SrRh2 (MgCu2 type, Fd-3m, Z = 8) by measurement -> unit cell volume 454.8 Å³, or 18.95 Å³ per atom
Ir3Sn7 (cubic, Im-3m, 40 atoms per cell, X-ray diffraction) by measurement -> unit cell volume 820 Å³, or 20.50 Å³ per atom
BaIr2P2 (ThCr2Si2-type tetragonal, I4/mmm, 10 atoms per cell, ceramic, 300 K, powder XRD) by measurement -> unit cell volume 195.8 Å³, or 19.58 Å³ per atom
MnCl2 (C19, R-3m, hexagonal axes, 9 atoms per cell) by measurement -> unit cell volume 206.5 Å³, or 22.94 Å³ per atom
Ba2LiOsO6 (Fm-3m, Z = 4, 90 K, time-of-flight neutron powder diffraction) by measurement -> unit cell volume 528 Å³, or 13.20 Å³ per atom
C16H18CuO10 (P-1, 45 atoms per cell, 293 K, diffraction) by measurement -> unit cell volume 441.8 Å³, or 9.82 Å³ per atom
NbO2 (distorted rutile, tetragonal, I41/a, Z = 32, neutron diffraction) by measurement -> unit cell volume 1113 Å³, or 11.59 Å³ per atom
C11H12O (P-1, Z = 2, 200 K, diffraction) by measurement -> unit cell volume 436.2 Å³, or 9.09 Å³ per atom
C5H4N2O (P-1, 48 atoms per cell, 293 K, diffraction) by measurement -> unit cell volume 492.4 Å³, or 10.26 Å³ per atom
Er5Ni2In (I4/mcm, 32 atoms per cell, polycrystal, powder XRD) by measurement -> unit cell volume 753.5 Å³, or 23.55 Å³ per atom
C12H5Cl5 (P-1, 44 atoms per cell, 296 K, diffraction) by measurement -> unit cell volume 642.3 Å³, or 14.60 Å³ per atom
V2BP3O12 (P63/m, 108 atoms per cell, diffraction) by measurement -> unit cell volume 1263 Å³, or 11.69 Å³ per atom
TlPd3O4 (cubic, Fm-3m, Z = 8) by measurement -> unit cell volume 879.4 Å³, or 13.74 Å³ per atom
C4H5O2NS2 (P212121, 56 atoms per cell, 296 K, diffraction) by measurement -> unit cell volume 634.2 Å³, or 11.33 Å³ per atom
TaSi2 (P6422, 9 atoms per cell, diffraction) by measurement -> unit cell volume 130.2 Å³, or 14.47 Å³ per atom
La2Ga12Pd (P4/nbm, Z = 2, diffraction) by measurement -> unit cell volume 580.3 Å³, or 19.34 Å³ per atom
LaMg2 (Cu2Mg type (C15), Fd-3m, 24 atoms per cell) by measurement -> unit cell volume 674.5 Å³, or 28.11 Å³ per atom
U3Co7B2 (P63/mmc, Z = 2, diffraction) by measurement -> unit cell volume 299.6 Å³, or 12.48 Å³ per atom
Pt2Si (tetragonal, I4/mmm, 6 atoms per cell) by measurement -> unit cell volume 91.42 Å³, or 15.24 Å³ per atom
Na6Nb8P5O35 (R32, hexagonal axes, Z = 3, diffraction) by measurement -> unit cell volume 2070 Å³, or 12.78 Å³ per atom
K2S (cF12, Fm-3m, 12 atoms per cell) by measurement -> unit cell volume 405.2 Å³, or 33.77 Å³ per atom
V2Zn3O8 (Cmce, 52 atoms per cell, powder X-ray diffraction) by measurement -> unit cell volume 585.2 Å³, or 11.25 Å³ per atom
La4P9Rh8 (Cmcm, Z = 4, 293 K, diffraction) by measurement -> unit cell volume 1423 Å³, or 16.94 Å³ per atom
FeH2Pb3OF9 (P-1, Z = 2, 293 K, diffraction) by measurement -> unit cell volume 431.2 Å³, or 13.47 Å³ per atom